Simulation summary

r2SCAN+rVV10 run on Pt(100) [Fm-3m] on a PtIn2(111) [Fm-3m] substrate, fit 3 finished: ideal work of separation = 3.06 J m-2, minimum interfacial distance = 2.53 Å, ΔΦ (film relative to the substrate) = 1.58 eV
r2SCAN meta-GGA run on hexagonal intermetallic Zr3PdPt2Al3 [P-62m] finished: imaginary part of the interband dielectric function at 0.5 eV = 11, imaginary part of the interband dielectric function at 0.75 eV = 29, imaginary part of the interband dielectric function at 1 eV = 35, imaginary part of the interband dielectric function at 1.25 eV = 25, imaginary part of the interband dielectric function at 1.5 eV = 26, imaginary part of the interband dielectric function at 2 eV = 32
r2SCAN meta-GGA run on orthorhombic lithium metasilicate (Li2SiO3) [Cmc21], temp. 300 K finished: cubic anharmonic force as a percentage of the harmonic force at classical thermal displacements = 16, four-phonon share of heat-carrying phonon scattering in per cent = 7, percentage of lattice thermal conductivity from wave-like tunnelling = 3
r2SCAN meta-GGA run on trigonal B5AlP5As [P3m1], under uniaxial strain of -3% in the [11-20] direction finished: average lateral strain = 0.329 %
r2SCAN+rVV10 run on monoclinic C4H14Cl4CuN2 [P21/c] finished: electron effective mass for density of states calculations = 9.7 m_0, CB effective density of states at 300 K = 7.6e+20 cm⁻³, separation between the lowest conduction band and the next one of the same spin = 0.00 eV, energy separation to the opposite-spin conduction band minimum = 3.76 eV, hole effective mass m_h* = 4.9 m_0, hole density-of-states effective mass = 8.2 m_0
the study of a defect in DD-RSH-CAM (with r2SCAN's lattice and size correction) run on monoclinic lead hexathiohypodiphosphate (Pb2P2S6) [P21/c], S vacancy (VS) finished: DD-RSH-CAM donor transition level below the conduction band minimum = 2.18 eV, distance of the deepest V_S defect level from a band edge, calculated with DD-RSH-CAM = 1.07 eV
r2SCAN meta-GGA run on C15b AuBe5 finished: imaginary part of the interband dielectric function at 3 eV = 15, imaginary part of the interband dielectric function at 5 eV = 11
PBEsol+SOC run on monoclinic magnesium zirconium titanium nitride (Mg2ZrTiN4) [P2/m], neutral Zr vacancy (VZr), 48 atoms/cell finished: net spin magnetic moment per cell = 1.953 μB, largest single-site spin moment (m_max) = 0.301 μB, magnitude of the largest atomic orbital magnetic moment = 0.000 μB
r2SCAN+rVV10 run on monoclinic C4H7LiO6 [P21/c] finished: CBM effective mass = 7.70 m_0
r2SCAN meta-GGA run on monoclinic intermetallic Ta3Mo7 [C2/m] finished: colour parameter L* = 80, color coordinate a* = 0.00, yellowness (b*) = -1, C* (CIELAB color) = 1
HSE06 hybrid DFT run on monoclinic cerium vanadate (CeVO4) [P21/c] finished: computed band gap E_g = 0.6 eV; vs experimental value: CeVO4 (I41/amd): band gap 1.8 eV (powder, diffuse reflectance)
DFT-LDA run on monoclinic AgBi2S3Cl(010) [P21/m], thickness t = 9.9 Å finished: surface ionization energy = 5.3 eV